DFT results

Al2Te5 (space group C2/m), Te vacancy, site 4i at 0.41 0 0.12 by r2SCAN+rVV10 with HSE06 band edges (remark: further charges may be stable) → number of unpaired electrons in the 0 charge state 0.00, number of unpaired electrons in the -1 charge state 1, number of unpaired electrons in the -2 charge state 0.00
Sc6C2Bi3 (space group No. 139) by DFT (r2SCAN) → centre of gravity of the occupied Bi 6p states with respect to the Fermi energy -3.09 eV
SrMgO2 (space group Pnma) by DFT (r2SCAN) → ΔE_hull 104 meV/atom, atomisation energy per atom 5.17 eV per atom, ρ 4.33 g/cm³
Fe3Ga5O12 (space group P-6m2) by DFT (r2SCAN) → cell volume per atom 10.4 A^3/atom
zeta-Fe2N-type V2C by revTPSS → cell length a 4.518 Å, cell parameter along the b axis 5.708 Å, unit-cell edge length c 4.992 Å; vs expt.: a = 4.567, b = 5.744, c = 5.026 Å (diffraction, on the paper's own axes)
LiK2As (space group No. 160) by HSEsol → theoretical lowest direct band-gap energy E_dir 0.864 eV
amorphous Ti0.6Zr0.4O2 on top of GaN by r2SCAN with hybrid band edges (remark: a learned potential made the glass) → ΔE_v (GaN relative to Ti0.6Zr0.4O2) 1.054 eV
CsYC2O6 (space group No. 15) by hybrid DFT (HSE06) → theoretical min. direct gap 6.15 eV, theoretical band gap including spin-orbit coupling 6.15 eV
Sn2OsNiNb2 (space group No. 122) by DFT (r2SCAN) → mean Bader effective charge Q_B of Nb 1.22 e, mean Bader effective charge Q_B of Ni -1.01 e, mean Bader effective charge Q_B of Os -1.58 e, mean Bader effective charge Q_B of Sn 0.07 e
Rh2Ac5O12 (space group No. 12) by Boltzmann equation in r2SCAN → off-diagonal share of the lattice thermal conductivity at 300 K from r2SCAN Boltzmann transport 4.24 %, r2SCAN BTE mode-averaged phonon linewidth normalized by frequency at 300 K 1.20 %
SnRb2Br6 (space group No. 87) by r2SCAN+rVV10 → average volume of rubidium atoms by Bader partitioning 29.1 Å3, average volume of tin atoms by Bader partitioning 14.3 Å3, average volume of bromine atoms by Bader partitioning 37.4 Å3
Os(10-10)/1L-WS2 contact by r2SCAN+rVV10 → rigid work of separation 1.64 J/m2, interface distance d 2.28 Å, WF of the contact 5.20 eV, E_vac(with sheet) − E_vac(without sheet) -0.525 eV
Li5SbO5 (space group C2/m) by DFT (r2SCAN) → ΔE_hull 0.0 meV/atom, atomisation energy per atom 4.28 eV per atom, ρ 3.69 g/cm³, E_form (SOC) -2.034 eV per atom
ThNaKCl6 (space group No. 163) by r2SCAN+rVV10 shifted to the HSE06 gap → static refractive index n(0) 1.62, high-frequency dielectric constant 2.63, 589 nm refractive index 1.64, static electronic birefringence 0.012, birefringence value (Δn) at λ = 589 nm 0.013, constringence 46
LuWO4Cl (space group C2/m) by DFT (r2SCAN) → formation energy -2.79 eV per atom
AlTiIr2 (space group No. 139) by DFT (r2SCAN) → average second-order on-site IFC of Ir atoms 198 N/m, average second-order on-site IFC of Ti atoms 191 N/m, average second-order on-site IFC of Al atoms 147 N/m
Mn2SiB2 (space group Cmmm) by DFT (r2SCAN) → formation energy -0.30 eV per atom
HgMgTe2 (space group No. 31) by r2SCAN+rVV10 and r2SCAN (remark: signs depend on the cell's orientation) → piezoelectric modulus d15 -4.9 pC/N, piezoelectric modulus d24 7.3 pC/N, piezoelectric modulus d31 -5.4 pC/N, piezoelectric modulus d32 1.5 pC/N, piezoelectric modulus d33 4.1 pC/N
Sn3Si3C4Ge2 (space group P3m1) by hybrid DFT (HSE06) (remark: doubtful: it includes the strain energy of another functional's geometry) → formation energy 0.53 eV per atom
InPd4Ca2Si3 (space group No. 115) by DFT (r2SCAN) → formation energy -0.73 eV per atom
SnMgPr (space group No. 139) by DFT (r2SCAN) (remark: metallic, and in good metals electrons carry most of the heat) → Pugh's ductility index (B/G) 1.45, longitudinal sound velocity v_L 4.39 km s⁻¹, shear-wave speed c_s 2.63 km s⁻¹, average sound speed v_avg 2.91 km s⁻¹, Debye temperature θ_D 286 K, κ_min 0.58 W/m·K
W2LaSi2C (space group No. 123) by DFT-PBEsol (remark: without LO-TO splitting) → highest optical phonon frequency at Γ 621 cm⁻¹
ZrScAgS4 (space group No. 74) by hybrid DFT (HSE06) → theoretical min. direct gap 1.39 eV, theoretical band gap including spin-orbit coupling 1.39 eV
chalcopyrite AlAgTe2 by hybrid DFT (HSE06) → theoretical min. direct gap 2.12 eV, theoretical band gap including spin-orbit coupling 1.92 eV; vs expt.: band gap = 2.27 eV (300 K, room-temperature measurement quoted from Tell et al.), band gap = 2.27 eV (chalcopyrite, 300 K)